Q: What does PET-MAD-S 1.6 (machine-learned potential) give for Pb2MgZnTe4 (No. 6)?
A: The mean atomic volume is 38.0 Å3/atom.

Q: What does r²SCAN give for Cs2NaVO4 (No. 11)?
A: The mean atomic volume is 19.4 Å3/atom.
Measurements on it find a volume of 20.14 Å³/atom (diffraction).

Task: estimate the r²SCAN+rVV10 result for La6GeS3Cl2 (No. 12).
Answer: mean atomic volume 26.2 Å3/atom

Q: What does r²SCAN give for Ti2Co4CuRh (No. 123) (at 10 GPa) (remark: doubtful)?
A: The mean atomic volume is 11.6 Å3/atom.

Q: What does r²SCAN give for Ca3MgAg8 (No. 160)?
A: The mean atomic volume is 21.3 Å3/atom.

Q: What does MACE-MPA-0 (machine-learned potential) give for BaCuMnSe3 (No. 63)?
A: The mean atomic volume is 23.6 Å3/atom.

Task: estimate the PBEsol result for Ca2TiSnO6 (Fm-3m).
Answer: mean atomic volume 12.2 Å3/atom

Task: estimate the SCAN+rVV10 result for Li3ReO4 (I-42m) (at 5 GPa).
Answer: mean atomic volume 9.8 Å3/atom